DFT results

At the r2SCAN+rVV10 level, trigonal indium sesquitelluride (#164) shows a mean Bader charge (In) of 0.86 e and a mean Bader charge (Te) of -0.57 e.
According to HSE06 hybrid DFT, orthorhombic Na3AlSb2 (#72) has a computed band gap of 1.16 eV.
According to r2SCAN+rVV10, hexagonal Sc5Si3(0001) grown on fluorite-type NiSi2(111), fit 2 has a work of separation of 2.50 J/m², a shortest distance across of 2.39 Å and a contact potential of -2.19 eV.
At the r2SCAN meta-GGA level, orthorhombic Ba4NiGa3 (#25) shows a mean interband ε2 from 800 to 2500 nm of 22.
According to r2SCAN+U, La2NiPtO6 (P21/c) has a Neel temperature of 18 K, a mean field temperature of 26 K, a Curie Weiss temperature of -15 K, a magnon bandwidth of 7.5 meV and a fastest magnon speed of 4.3 km/s.
At the r2SCAN+rVV10 level, Ca3InP (C2/m) shows a colour CIELAB (L*) of 71, a colour CIELAB (a*) of -3, a colour CIELAB (b*) of 2 and a colour CIELAB (C*) of 3.
At the r2SCAN with HSE06 band edges level, a Te_As center in monoclinic AuGeAs (#5) shows a transition level above valence band (+1/0) of 0.45 eV and a transition level below conduction band (+1/0) of 0.00 eV.
At the r2SCAN+rVV10 level, melt-quenched amorphous S85Sb15 shows a density of 2.755 g/cm³, a Young's modulus of 12.063 GPa and a mean bond length of 2.247 Å.
At the r2SCAN meta-GGA level, orthorhombic CoNi3As2 (#72) shows an electrons per atom (filled shells, Co 3d) of 8.0, a band centre from the Fermi level (filled shells, Co 3d) of -2.22 eV, an electrons per atom (filled shells, Ni 3d) of 8.9, a band centre from the Fermi level (filled shells, Ni 3d) of -2.19 eV, an electrons per atom (filled shells, As 4s) of 1.6 and a band centre from the Fermi level (filled shells, As 4s) of -12.78 eV.
At the MACE-MPA-0 (machine-learned potential) level, C substituting for Al in CuAl2O4 (I41/amd) (1 in 8) shows a substitution energy of 6.56 eV.
At the r2SCAN meta-GGA level, orthorhombic Ag2BiF5 (#62) shows a mean Bader basin volume (Ag) of 17.7 Å³, a mean Bader basin volume (Bi) of 15.8 Å³ and a mean Bader basin volume (F) of 12.6 Å³.
Experimentally, BAs (F-43m) has a volume of 13.63 Å³/atom (diffraction). According to r2SCAN meta-GGA, wurtzite boron monoarsenide has a volume of 13.7 Å³/atom.
According to GW (G0W0@r2SCAN), triclinic tetralithium diphosphate (#2) has a computed band gap of 9.63 eV.
At the r2SCAN+U level, Y2MoO6 (P2/c) shows a computed least direct gap of 2.97 eV.
According to r2SCAN meta-GGA, Al2GeS (I-42d) (remark: signs depend on the cell's orientation) has a Pockels coefficient (r63) of 1.95 pm/V and a Pockels coefficient (r41) of 1.59 pm/V.
At the r2SCAN meta-GGA level, tetragonal ScCo2RhC (#123) shows a sunlight absorbed by an opaque piece of 48 %, a daylight through a 10 nm film of 21 %, a width of hyperbolic range of 0.00 eV and a mean interband ε2 from 800 to 2500 nm of 29.
According to r2SCAN+rVV10, orthorhombic C2H4AlCl4Cu (#33) has a quadrupole coupling size (Al) of 4.58 MHz and a highest NQR line (Al) of 1.23 MHz.
At the r2SCAN meta-GGA level, rhombohedral FeTi2(PO4)3 (#167) shows a net magnetic moment of 0.17 μB/atom.
According to HSE06 hybrid DFT, cubic PrRh3C (#221) has a undoped carriers of each sign (300 K) of 1.4e+21 per cm³, a undoped carriers of each sign (600 K) of 1.4e+21 per cm³ and a undoped carriers of each sign (900 K) of 1.5e+21 per cm³.
According to r2SCAN + spin-orbit coupling, mobile holes (h⁺) in monoclinic TaNbO5 (#9) has a Seebeck coefficient at 300 K (doping 1e+18 per cm³) of 660 μV/K, a Seebeck coefficient at 300 K (doping 1e+19 per cm³) of 462 μV/K, a Seebeck coefficient at 300 K (doping 1e+20 per cm³) of 273 μV/K and a Seebeck coefficient at 300 K (doping 1e+21 per cm³) of 124 μV/K.
At the r2SCAN+U level, Sr5Cu2O8 (I4/mmm) shows a share of the heat-carrying phonons' scattering that is by four-phonon collisions at 300 K by the Boltzmann equation in r2SCAN+U of 9.8 %.
According to r2SCAN+rVV10, triclinic C6H11N7O4 (#2) has an electron density of states mass of 5.1 m_e, an effective density of conduction states at 300 K of 2.9e+20 per cm³, a distance to the next conduction band of 0.59 eV, a hole mass of 3.0 m_e, a hole density of states mass of 4.2 m_e and an effective density of valence states at 300 K of 2.1e+20 per cm³.
At the GW (G0W0@HSE06) level, InGa2AlO6 (R-3) shows a computed band gap of 5.30 eV.
At the r2SCAN meta-GGA level, trigonal La2YO3 (#164) (+1.2% isotropic strain within the (0001) plane) shows a lowest optical phonon at the zone centre (negative if imaginary) of 105.1 cm⁻¹.
According to r2SCAN+rVV10, triclinic InSe3 (#1) (calculated at 300 K) has a median speed (heat carriers along the worst direction) of 1.0 km/s and a median lifetime (heat carriers along the worst direction) of 22 ps.
According to r2SCAN+rVV10, monoclinic Cs2Ac2ZrSe6 (#12) has a computed band gap of 2.19 eV.
According to r2SCAN+rVV10, monoclinic Ba2InGa2As4 (#12) has a states at the Fermi level per eV per atom of its element (As 4p) of 0.14.
At the r2SCAN meta-GGA level, RbYSi2O6 (C2/c) shows an electron mass (at 9° from the normal to the bc plane) of 0.55 m_e, an electron mass (along b) of 0.56 m_e and an electron mass (at 9° from c) of 0.58 m_e.
According to AMSET (on HSE06's bands), BeSiAsP (I212121) (wavelength: 940, thickness: 600, diameter: 5, bias: 1.2, gap: HSE06, bands: hse06) has a mobility of electrons in the photodiode of 1165.3 cm²/(V s) and a mobility of holes in the photodiode of 763.5 cm²/(V s).
At the r2SCAN meta-GGA level, orthorhombic ScTi4N6 (#63) shows a plasma frequency of 2.55 eV, a rms Fermi velocity of 4.06 ×10⁵ m/s, a resistivity times mean free path of 33.7 ×10⁻¹⁶ Ω m², a lowest plasma frequency of 1.21 eV, a highest plasma frequency of 3.93 eV and a resistivity times mean free path along best axis of 15.0 ×10⁻¹⁶ Ω m².
According to r2SCAN meta-GGA, interstitial C in HfZr2C3 (P-3m1) has a binding energy of one added C atom of -3.47 eV, a volume that one added C atom takes up of 10.1 Å³ and a change of the cell's net moment with one C atom added of 0.00 μB.
According to r2SCAN meta-GGA, monoclinic LiYb2OsO6 (#14) has a net magnetic moment of 0.00 μB/atom.